DFT results

Q: What does r2SCAN meta-GGA give for FeB-type zirconium monosilicide?
A: The volume is 17.7 Å³ per atom.
Experiment gives it a volume of 17.41 Å³/atom (diffraction).

Task: estimate the r2SCAN meta-GGA result for L10 CoPt (P4/mmm) (under uniaxial strain of -0.5% in the [001] direction).
Answer: volume 13.3 Å³ per atom
Measurements on unstrained CoPt (P4/mmm) find a volume of 13.34 Å³/atom (diffraction).

Task: estimate the r2SCAN+D3(BJ) result for Mg4BiSbN6 (Cm).
Answer: static dielectric constant 9.8

Task: estimate the r2SCAN+U result for Cs2Mn(AsO4)(CO3) (P2_1/m).
Answer: quadrupole coupling size (Mn) 36.4 MHz, highest NQR line (Mn) 10.5 MHz, field gradient Vzz (C) 2.71 ×10²¹ V/m², field gradient's asymmetry (C) 0.53, field gradient Vzz (As) -10.3 ×10²¹ V/m² and field gradient's asymmetry (As) 0.43

Q: What does r2SCAN+rVV10 give for a film of P6/mmm LaGa2(0001) on I-42d CuGaS2(110) (remark: this method failed a lab check: work of separation)?
A: The work of separation is 2.15 J/m².

Task: estimate the HSE06 + SOC result for free carriers (electrons) in ScAlCO (P6_3mc).
Answer: Seebeck coefficient at 900 K (doping 1e+18 per cm³) -738 μV/K, Seebeck coefficient at 900 K (doping 1e+19 per cm³) -539 μV/K, Seebeck coefficient at 900 K (doping 1e+20 per cm³) -343 μV/K and Seebeck coefficient at 900 K (doping 1e+21 per cm³) -162 μV/K

Task: estimate the r2SCAN+rVV10 shifted to the HSE06 gap result for BaAgScSe3 (Pnma).
Answer: refractive index at 589 nm (along a) 2.88, refractive index at 589 nm (along b) 2.95 and refractive index at 589 nm (along c) 3.07

Task: estimate the r2SCAN meta-GGA result for scheelite-type rubidium perrhenate.
Answer: distance to the next valence band 0.00 eV

Task: estimate the r2SCAN meta-GGA result for wurtz-stannite Ag2CdGeS4.
Answer: electronic permittivity 6.30, ionic permittivity 2.96, refractive index 2.51, birefringence 0.090, reflectance below the gap 0.185 and electronic polarisability 28.0 Å³ per formula unit

Task: estimate the r2SCAN meta-GGA result for SrCa2Ni (C2/m).
Answer: energy above hull 61 meV/atom, cohesive energy 2.66 eV/atom and density 2.77 g/cm³

Task: estimate the r2SCAN+U result for Zn9Mn3(PO4)8 (P-1).
Answer: energy above hull 1 meV/atom and density 3.85 g/cm³

Task: estimate the DFT (PBEsol) result for SrCaPd2Ga2 (P-3m1).
Answer: density of states within about 0.2 eV of the Fermi level 0.601 states/eV per atom

Q: What does r2SCAN+rVV10 with HSE06 band edges give for Br at the Se position in Ba2SiSe4 (P2_1/m) (2e (0.64, 0.25, 0.95), under optimal growth conditions for forming this defect)?
A: The formation energy with Fermi level in mid gap is 1.25 eV.

Task: estimate the r2SCAN meta-GGA result for MnCoRuZn (F-43m).
Answer: states at the Fermi level per eV per atom of its element (Mn 3d) 0.53, states at the Fermi level per eV per atom of its element (Co 3d) 1.32, states at the Fermi level per eV per atom of its element (Ru 4d) 1.03 and states at the Fermi level per eV per atom of its element (Zn 3d) 0.031

Q: What does a model fitted to full electron-phonon transport (PBEsol, on bands fitted to HSE06's, with spin-orbit coupling) give for ordered In0.5Al0.5Te (P6_3mc) (carriers: holes)?
A: The best power factor with holes, as a mean over directions, by a model fitted to full matrix elements is 7.9 μW/(cm K²).

Task: estimate the r2SCAN+D3(BJ) result for TiPtS4 (P-3m1) (keeping the TiPtSe4 lattice).
Answer: lowest optical phonon at the zone centre (negative if imaginary) 16.99 cm⁻¹

Task: estimate the SG4 result for Ag8Sb (I4/mmm) (remark: doubtful: it includes the strain energy of another functional's geometry).
Answer: formation energy 0.01 eV per atom

Q: What does r2SCAN meta-GGA give for stannite CuZn2GaSe4?
A: The powder d is 27.0 pm/V, the largest d with pump and harmonic polarised alike is 37.0 pm/V and the Miller ratio is 0.090 pm/V.

Task: estimate the r2SCAN meta-GGA result for L12 Ni3Ge (Pm-3m).
Answer: zero point swelling 0.54 % of volume, volume at 300 K 11.16 Å³/atom, density at 300 K 9.25 g/cm³, static bulk modulus 214 GPa, bulk modulus at 0 K 210 GPa and bulk modulus at 300 K 203 GPa

Task: estimate the HSE06 hybrid DFT result for fluorite-type nickel disilicide (under uniaxial strain of +3% in the [110] direction) (remark: without LO-TO splitting).
Answer: highest zone-center phonon 369 cm⁻¹

Q: What does r2SCAN meta-GGA give for Sr13Nb4O23 (C2)?
A: The bulk modulus is 93 GPa.

Task: estimate the r2SCAN+rVV10 shifted to the HSE06 gap result for BiOS (I4/mmm).
Answer: refractive index at long wavelengths 2.86, electronic permittivity 8.18, refractive index at 589 nm 3.44, birefringence at long wavelengths 0.107, birefringence at 589 nm 0.540 and onset of direct absorption at 1 per μm 1.98 eV

Task: estimate the DFT-LDA result for AuAgAl2 (P4/mmm).
Answer: density of states within about 0.2 eV of the Fermi level 0.281 states/eV per atom

Task: estimate the r2SCAN meta-GGA result for Sr2Ir4Sn3Sb (P-4m2).
Answer: electrons per atom (filled shells, Ir 5d) 8.3, band centre from the Fermi level (filled shells, Ir 5d) -2.59 eV, electrons per atom (filled shells, Sn 5s) 1.5, band centre from the Fermi level (filled shells, Sn 5s) -8.04 eV, electrons per atom (filled shells, Sn 5p) 2.8 and band centre from the Fermi level (filled shells, Sn 5p) -3.50 eV